Ba2YVO6 in Amm2
functional: DFT-r2SCAN
ΔEf: -3.22 eV/atom

Li2CrN2 in P-4m2
functional: DFT-r2SCAN
ΔEf: -0.55 eV/atom

CrO₃Si in Pmma
functional: r2SCAN+U
ΔEf: -2.58 eV/atom

lead sulfide in I4/m
functional: DFT-r2SCAN
ΔEf: -0.63 eV/atom
expt.: PbS (Fm-3m): formation enthalpy = -99 kJ/mol, or -0.513 eV/atom (298 K)

cesium dibromochloride in R3m
functional: r2SCAN+rVV10
ΔEf: -1.21 eV/atom

K2CaC2O6 in R-3m
functional: WC
remark: doubtful: it includes the strain energy of another functional's geometry
ΔEf: -2.09 eV/atom

HfTi3C4 in Pm-3m
functional: PET-OMAD-S (machine-learned potential)
ΔEf: -0.89 eV/atom

RbPN2 in Cmce
functional: DFT-r2SCAN
ΔEf: -0.69 eV/atom

Ru₂SiTa in Fm-3m
functional: DFT-PBE
ΔEf: -0.45 eV/atom

tellurium dioxide in Fdd2
functional: r2SCAN+rVV10
ΔEf: -1.10 eV/atom
expt.: TeO2 (P43212): formation enthalpy = -322.7 kJ/mol, or -1.115 eV/atom (298.15 K)

NiAs-type manganese selenide
functional: DFT-PBE
ΔEf: -0.22 eV/atom
expt.: MnSe (Fm-3m): formation enthalpy = -178 kJ/mol

ordered Zn₀.₂₅Cd₀.₇₅O in Pm-3m
functional: rSCAN
remark: doubtful: it includes the strain energy of another functional's geometry
ΔEf: -1.26 eV/atom

Ni₃O₂Sn₂ in R-3m
functional: PW91
remark: doubtful: it includes the strain energy of another functional's geometry
ΔEf: -0.51 eV/atom

Fe₆Ge₆Mg in P6/mmm
functional: DFT-PBE
ΔEf: -0.15 eV/atom

LiO₆VW in R3
functional: r2SCAN+rVV10
ΔEf: -2.42 eV/atom

Br₆GePbRb₂ in P2₁
functional: DFT-r2SCAN
ΔEf: -1.33 eV/atom

ordered CdS₀.₅Se₀.₅ in P3m1
functional: PET-MAD-S 1.6 (machine-learned potential)
ΔEf: -0.79 eV/atom

LaMnNi₄ in P6₂22
functional: DFT-r2SCAN
ΔEf: -0.24 eV/atom
expt.: LaMnNi4 (P6/mmm): formation enthalpy = -32 kcal/mol, or -0.231 eV/atom (298 K, aluminum solution calorimetry)

Na2LiAlF6 in I41/acd
functional: r2SCAN+rVV10
ΔEf: -3.44 eV/atom

LuPt₂Si in Pnma
functional: DFT-r2SCAN
ΔEf: -1.24 eV/atom

Ti3Te4 in R-3m
functional: r2SCAN+rVV10
ΔEf: -0.79 eV/atom

Nd2SnS5 in Pbam
functional: DFT-r2SCAN
ΔEf: -1.70 eV/atom

Al₃C₃Cr₄Sc₂ in C2/m
functional: DFT-r2SCAN
ΔEf: -0.41 eV/atom

NaTlS2 in R-3m
functional: MACE-MPA-0+D3(BJ) (machine-learned potential)
ΔEf: -0.65 eV/atom

chromium sulfide bromide in F-43m
functional: r2SCAN+rVV10
ΔEf: -1.04 eV/atom

B₄CoNi₃Tm in Pmn2₁
functional: DFT-PBE
ΔEf: -0.47 eV/atom

rhenium trioxide in Pmmm
functional: DFT-PBEsol
ΔEf: -1.70 eV/atom
expt.: ReO3 (Pm-3m): formation enthalpy = -147 kcal/mol (298 K)

Ir₂MgSi in Fm-3m
functional: DFT-PBEsol
ΔEf: -0.55 eV/atom

Rh₃Ru in Pm-3m
functional: SCAN
ΔEf: 0.05 eV/atom

HgK₆Se₄ in P6₃mc
functional: r2SCAN+rVV10
ΔEf: -1.19 eV/atom

Li₅N₂Ni in P-3m1
functional: DFT-PBE
ΔEf: -0.35 eV/atom

AuCu3-type In₃Sc
functional: PET-OMAD-S (machine-learned potential)
ΔEf: -0.37 eV/atom